Calculated properties

At the vdW-DF-cx level, Co2Cu2Ni(110) surface [I4mm] (5.2 Å film) shows an electronic DOS in a window of about ±0.2 eV centered on the Fermi energy of 1.334 states/eV per atom, a spin polarisation of the electronic states near the Fermi level of -74.10 % and a maximum spin magnetic moment on a single atom of 1.825 Bohr magnetons. At the DFT (r2SCAN) level, AlPd9V2 [P4/mmm] shows a bulk elastic modulus of 184 GPa. According to r2SCAN+rVV10, AsCrSe4 [C2/m] has a chromium site moment of 2.66 Bohr magnetons. According to DFT (r2SCAN), CaFLaO4 [Cm] has a magnetization M of 0.0 μB/atom. According to DFT (LDA), L12 TiIr3 [Pm-3m] has a V/N of 14 A^3/atom. In experiments on it, the volume is 14.21 Å³/atom (diffraction). According to r2SCAN+rVV10 with HSE06 band edges, an arsenic-site vacancy (V_{As}) in As3SbSe6 [P21/m] (site 2e at 0.59 0.25 0.63, in the growth that favours it most) has a defect formation energy E^f for a mid-gap Fermi level of 0.17 eV. At the MACE-MPA-0 (machine-learned potential) level, Co6Ga3Nb2Ta [Immm] shows a v_t (polycrystal) of 2.384 km/s and a θ_D from elastic constants of 340.4 K. At the DFT (r2SCAN) level, CaPdSi [Imm2] shows a plasma frequency of 4.03 eV, a square root of the mean-square Fermi velocity of 5.52 ×10⁵ m/s, a product of resistivity and mean free path of 18.6 ×10⁻¹⁶ Ω m², a minimum plasma energy ħω_p of 2.72 eV, a ħω_p (max) of 5.57 eV and a resistivity–mean free path product along the best axis of 10.4 ×10⁻¹⁶ Ω m². According to MEAM (force field), Co8Pd [I4/mmm] (+3% biaxial strain in the (001) plane, other dimensions held) has a min. optical phonon freq. at Γ (imag. as negative) of 139.1 cm-1. According to DFT (r2SCAN), Al3PtZr2 [R-3m] has an unscreened Drude plasma frequency ħω_p of 2.18 eV, a minimum unscreened plasma energy over polarizations of 1.80 eV, a plasmonic quality factor −ε_1/ε_2 at 633 nm of 0.04, a solar absorptance at zero transmittance of 43 %, a visible transmittance T_vis at a film thickness of 10 nm of 24 % and an average interband dielectric loss factor ε″ over the 800–2500 nm band of 41. According to DD-RSH-CAM, C on O's site in pyrite-type SnO2 [Pa-3] (remark: further charges may be stable) has a (4+/3+) defect level above the top of the valence band of 3.33 eV, a (4+/3+) defect level below the bottom of the conduction band of 0.09 eV, a (3+/2+) defect level above the top of the valence band of 3.37 eV, a (3+/2+) defect level below the bottom of the conduction band of 0.05 eV, a (2+/+) defect level above the top of the valence band of 3.40 eV and a (2+/+) defect level below the bottom of the conduction band of 0.02 eV. According to DFT (r2SCAN), Co6FeMn5 [Cmmm] has a spontaneous magnetization of 2.14 T and a spin polarization at the Fermi level of 83 %.